compound, space group, system, method, remark, result, observed
monoclinic Bi2Te2Se, P2_1/m, p-type transport, HSE06 with spin–orbit coupling, -, thermopower S with 1e+19 carriers/cm³ at 300 K 367 μV K⁻¹; thermopower S with 1e+20 carriers/cm³ at 300 K 212 μV K⁻¹; thermopower S with 1e+21 carriers/cm³ at 300 K 47 μV K⁻¹, -
trigonal Li2AmF6 (lithium americium fluoride), P-31m, -, r²SCAN, -, formation energy relative to the convex hull 0.0 meV atom⁻¹; atomization energy per atom 4.58 eV per atom; crystal density 5.79 g/cm3; E_form (SOC) -3.398 eV per atom, -
monoclinic C12H14CoLiN10O2, C2/c, -, r2SCAN+rVV10, -, elastic constant C46 -4.2 GPa, -
LaPdGa2, Cmmm, -, r²SCAN, -, shear modulus μ 44.3 GPa; elastic modulus 114 GPa; Poisson ratio (ν) 0.29; crystal density 7.48 g/cm3; bulk modulus B 89.8 GPa; AU 0.45, -
hexagonal V4ZnAlC2 (vanadium zinc aluminum carbide), P-6m2, "ε_[1-100] = +1%, uniaxial", r²SCAN, -, density of states within about 0.2 eV of the Fermi energy 0.588 states/eV per atom; E_strained − E_unstrained 1.051 meV atom⁻¹; stress along the uniaxial loading direction (positive for tension) 2.992 GPa, -
orthorhombic Ba2As (barium arsenide), Cmce, -, r2SCAN+rVV10, -, overall nucleus-to-nucleus thickness of the 2D sheet 3.50 Å; interlayer distance in the bulk crystal 7.90 Å; distance of closest approach between atoms of different layers 5.04 Å, -
tetragonal Na2PdCl4 (sodium tetrachloropalladate), P4/ncc, "(001) face, PdCl4 termination above 4 Na, from the bulk band edges", r²SCAN, -, E_vac − E_VBM 6.92 eV, -
orthorhombic Mg2C3 (magnesium sesquicarbide), Pnnm, "(100) face, 13.2 Å slab", HSE12s, -, calculated VBM–CBM gap 1.88 eV, -
monoclinic intermetallic Co2Fe, C2/c, "ε_[010] = +1.2%, uniaxial", EAM (force field), without LO-TO splitting, top zone-centre optical mode 308 cm⁻¹, -
rhombohedral InGa5B2Sb8, R3m, "ε_[11-20] = -2%, uniaxial", MACE-MPA-0+D3(BJ) (machine-learned potential), -, wavenumber of the lowest-lying optical phonon at the Brillouin zone centre (negative if imaginary) 20.16 cm⁻¹, -
Ca2AuN, R-3m, -, MS2, doubtful: it includes the strain energy of another functional's geometry, E_f -0.71 eV per atom, -
Hf3V2Ga6, Pmmn, -, r²SCAN, -, DOS(EF) (with SOC) 0.41 per eV per atom, -
NaCaMn3Si5O14(OH), P-1, -, r2SCAN+U, -, formation energy relative to the convex hull 0.0 meV atom⁻¹; crystal density 3.48 g/cm3, "density 3.465 g/cm³ (marsturite, calculated from X-ray cell)"
orthorhombic intermetallic CaScIn, Pnma, -, r²SCAN, -, imaginary part of the dielectric constant due to interband transitions at 0.5 eV 11; imaginary part of the dielectric constant due to interband transitions at 0.75 eV 36; imaginary part of the dielectric constant due to interband transitions at 1 eV 40; imaginary part of the dielectric constant due to interband transitions at 1.25 eV 37; imaginary part of the dielectric constant due to interband transitions at 1.5 eV 26; imaginary part of the dielectric constant due to interband transitions at 2 eV 20, -
tetragonal CuMg14AlO16 (copper magnesium aluminum oxide), P4/mmm, -, r²SCAN, -, elastic constant C11 287 GPa; elastic constant C12 101 GPa; elastic constant C13 106 GPa; elastic constant C33 304 GPa; elastic constant C44 145 GPa; elastic constant C66 138 GPa, -
marcasite-type osmium ditelluride, -, O on the Te site (O_Te), r2SCAN with HSE06 band edges, further charges may be stable, no-phonon line energy for hole trapping by the defect in charge state -1 0.94 eV; relaxation energy for hole capture in charge state -1 0.47 eV; mean energy of the phonons coupled to hole capture by a centre of charge -1 11 meV; lower bound on the Huang–Rhys factor S for hole capture in charge state -1 44.5; classical NMP hole-capture barrier (initial charge state -1) 0.11 eV; luminescence band maximum for radiative capture of a hole by the defect with charge -1 0.46 eV, -
MgAl2H8, P-3m1, -, r2SCAN with spin–orbit coupling, -, magnitude of the valence-band spin splitting 0.00 meV; α (VB spin splitting) 0.00 eV Å; CB spin splitting 0.00 meV; linear spin-splitting coefficient of the conduction band 0.00 eV Å, -
orthorhombic Cr7C3 (heptachromium tricarbide), Pnma, -, rev-vdW-DF2, -, spin magnetic moment of Cr 0.00 μB, -
tetragonal intermetallic Fe5Ni2Pt, I4/mmm, -, r²SCAN, -, unscreened Drude plasma energy 6.17 eV; minimum Drude plasma frequency over polarization directions 5.77 eV; localized surface plasmon resonance quality factor −ε1/ε2 at 633 nm 0.25; solar absorptance at zero transmittance 34 %; visible transmittance T_vis at a film thickness of 10 nm 20 %; spectral width of the indefinite-permittivity range 0.00 eV, -
orthorhombic TaVO5 (tantalum vanadium oxide), P2_12_12_1, -, r2SCAN+rVV10, -, mean atomic volume 15.9 Å^3/atom, TaVO5 (Pnma): volume 16.19 Å³/atom (diffraction)
orthorhombic Sr2SnS4 (strontium tin sulfide), Ama2, H at an interstitial site (H_i), DD-RSH-CAM, -, trap level Et − Ev (+/−) 2.97 eV; trap depth Ec − Et (+/−) 1.35 eV, -
orthorhombic YFeO3, Pnma, -, r2SCAN+U, -, elastic constant C44 89.6 GPa; elastic constant C55 84.4 GPa; elastic constant C66 119 GPa, -
Pm-3n W(100) on Fm-3m RbI(100), -, -, r2SCAN+rVV10, -, d_min (film–substrate) 2.87 Å; interface dipole 1.56 eV, -
BaZnOTe, P63mc, holes, HSE06 with spin–orbit coupling, -, thermopower S with 1e+18 carriers/cm³ at 300 K 391 μV K⁻¹; thermopower S with 1e+19 carriers/cm³ at 300 K 203 μV K⁻¹; thermopower S with 1e+20 carriers/cm³ at 300 K 72 μV K⁻¹; thermopower S with 1e+21 carriers/cm³ at 300 K 21 μV K⁻¹, -